First-principles data

formula; space group; method; result; observed
monoclinic BiIn2O3F3; P2/c; r2SCAN; "shear modulus G 38 GPa; E 100 GPa"; -
tetragonal Mn2PdGa; I4/mmm; r2SCAN; "shear modulus G 58 GPa; E 148 GPa"; -
La2PdAl3; R-3m; r2SCAN; "shear modulus G 41.9 GPa; E 107 GPa; Poisson's coefficient ν 0.28; D_calc 6.00 g/cm^3; bulk modulus (K) 79.5 GPa; universal anisotropy factor AU 0.12"; -
tetragonal Ir5Zn2AlB2; P4/mbm; r2SCAN; "shear modulus G 111 GPa; E 292 GPa; Poisson's coefficient ν 0.31; D_calc 15 g/cm^3; bulk modulus (K) 254 GPa; universal anisotropy factor AU 0.21"; -
DyAl3; P63/mmc; r2SCAN; "shear modulus G 68.3 GPa; E 160 GPa; Poisson's coefficient ν 0.17; D_calc 5.30 g/cm^3; bulk modulus (K) 80.8 GPa; universal anisotropy factor AU 0.09"; DyAl3 (phase not stated): density 5.267 g/cm³ (X-ray density)
tetragonal BaRhIrGe2; I-4m2; r2SCAN; "shear modulus G 46.8 GPa; E 116 GPa; Poisson's coefficient ν 0.24; D_calc 8.97 g/cm^3; bulk modulus (K) 64.8 GPa; universal anisotropy factor AU 1.2"; -
tetragonal LaMgPdSi2; I-4m2; r2SCAN; "shear modulus G 64.0 GPa; E 158 GPa; Poisson's coefficient ν 0.23; D_calc 5.60 g/cm^3; bulk modulus (K) 98.4 GPa; universal anisotropy factor AU 0.19"; -
Rh5Ga2Si; Pbam; r2SCAN; "shear modulus G 96.1 GPa; E 253 GPa; Poisson's coefficient ν 0.31; D_calc 10.5 g/cm^3; bulk modulus (K) 225 GPa; universal anisotropy factor AU 0.12"; -
rhombohedral CsPt2Se3; R-3m; r2SCAN; "shear modulus G 15 GPa; E 37 GPa"; -
trigonal Ba3MnHf2O9; P-3m1; r²SCAN+U; "shear modulus G 112 GPa; E 276 GPa; Poisson's coefficient ν 0.23; D_calc 7.90 g/cm^3; bulk modulus (K) 170 GPa; universal anisotropy factor AU 0.00"; -
orthorhombic ordered Hf0.5Zr0.5Ir; Cmcm; r2SCAN; "shear modulus G 74.9 GPa; E 201 GPa; Poisson's coefficient ν 0.34; D_calc 15 g/cm^3; bulk modulus (K) 207 GPa; universal anisotropy factor AU 0.58"; -
tetragonal KIr4O8; I4/m; r2SCAN; "shear modulus G 38 GPa; E 105 GPa"; -
tetragonal Sr3Ni2O6; I4/mmm; r2SCAN; "shear modulus G 66 GPa; E 168 GPa"; -
trigonal Ba8Ta7O24; P3m1; r2SCAN; "shear modulus G 61.9 GPa; E 160 GPa; Poisson's coefficient ν 0.29; D_calc 8.10 g/cm^3; bulk modulus (K) 130 GPa; universal anisotropy factor AU 0.25"; -
cubic Pd3AgB; Pm-3m; r2SCAN; "shear modulus G 57.1 GPa; E 153 GPa; Poisson's coefficient ν 0.34; D_calc 10.1 g/cm^3; bulk modulus (K) 162 GPa; universal anisotropy factor AU 1.0"; -
tetragonal Cu2Be4SiO8; P4_2/mcm; r²SCAN+U; "shear modulus G 78 GPa; E 205 GPa"; -
Al4SiC4; P63mc; r2SCAN; "shear modulus G 136 GPa; E 325 GPa; Poisson's coefficient ν 0.20; D_calc 3.03 g/cm^3; bulk modulus (K) 180 GPa; universal anisotropy factor AU 0.12"; density 3.03 g/cm³ (hexagonal), bulk modulus 182 GPa (powder, 295 K, energy-dispersive synchrotron X-ray diffraction to 6 GPa)
hexagonal EuAgAs; P6_3/mmc; r2SCAN; "shear modulus G 34.7 GPa; E 86.8 GPa; Poisson's coefficient ν 0.25; D_calc 7.83 g/cm^3; bulk modulus (K) 53.9 GPa; universal anisotropy factor AU 0.40"; density 7.76 g/cm³ (Ni2In type, single crystal, X-ray density, X-ray diffraction)
hexagonal Tc (technetium); P6_3/mmc; r2SCAN; "shear modulus G 153 GPa; E 396 GPa"; Tc (hcp, P63/mmc): shear modulus 124 GPa (polycrystal, 78 K), Young's modulus 322 GPa (polycrystal, 298 K)
C18H32Cl2CoN12O4; P-1; r²SCAN+rVV10; "shear modulus G 5.3 GPa; E 14.2 GPa; Poisson's coefficient ν 0.33; D_calc 1.52 g/cm^3; bulk modulus (K) 12.9 GPa; universal anisotropy factor AU 1.6"; -
cubic GdCu2In; Fm-3m; r2SCAN; "shear modulus G 40.1 GPa; E 105 GPa; Poisson's coefficient ν 0.31; D_calc 9.08 g/cm^3; bulk modulus (K) 91.7 GPa; universal anisotropy factor AU 0.05"; -
monoclinic Ca3Al2P4; C2/c; r2SCAN; "shear modulus G 39.5 GPa; E 97.8 GPa; Poisson's coefficient ν 0.24; D_calc 2.47 g/cm^3; bulk modulus (K) 61.3 GPa; universal anisotropy factor AU 0.34"; density 2.474 g/cm³ (monoclinic, 200 K, calculated from X-ray cell)
CaLaNi4Pt6; P6/mmm; r2SCAN; "shear modulus G 79 GPa; E 205 GPa"; -
PdPt2; P63/mmc; r2SCAN; "shear modulus G 49 GPa; E 138 GPa"; -
tetragonal Ba3CdZnSc2As2O5; I-4m2; r2SCAN; "shear modulus G 47 GPa; E 119 GPa"; -
monoclinic CrPtGa; Cm; r2SCAN; "shear modulus G 62.5 GPa; E 164 GPa; Poisson's coefficient ν 0.32; D_calc 12 g/cm^3; bulk modulus (K) 146 GPa; universal anisotropy factor AU 0.77"; -
orthorhombic SrPt3O6; Cmmm; r2SCAN; "shear modulus G 65.2 GPa; E 176 GPa; Poisson's coefficient ν 0.35; D_calc 10.3 g/cm^3; bulk modulus (K) 198 GPa; universal anisotropy factor AU 0.90"; -
hexagonal LaAuCd; P-62m; r2SCAN; "shear modulus G 22.8 GPa; E 62.1 GPa; Poisson's coefficient ν 0.36; D_calc 9.84 g/cm^3; bulk modulus (K) 73.6 GPa; universal anisotropy factor AU 0.78"; -
trigonal AlAsO4 (aluminum orthoarsenate); P3_121; r2SCAN; "shear modulus G 27.1 GPa; E 64.5 GPa; Poisson's coefficient ν 0.19; D_calc 3.34 g/cm^3; bulk modulus (K) 33.8 GPa; universal anisotropy factor AU 0.63"; density 3.32 g/cm³ (alarsite), bulk modulus 36 GPa (trigonal)
Ba3LaO4; C2/m; r2SCAN; "shear modulus G 43.0 GPa; E 110 GPa; Poisson's coefficient ν 0.28; D_calc 6.40 g/cm^3; bulk modulus (K) 83.4 GPa; universal anisotropy factor AU 0.04"; -
tetragonal LaNiAuSi2; I-4m2; r2SCAN; "shear modulus G 61.9 GPa; E 159 GPa; Poisson's coefficient ν 0.29; D_calc 8.36 g/cm^3; bulk modulus (K) 124 GPa; universal anisotropy factor AU 0.21"; -
trigonal CaMg2Sb2; P-3m1; r2SCAN; "shear modulus G 30 GPa; E 72 GPa"; -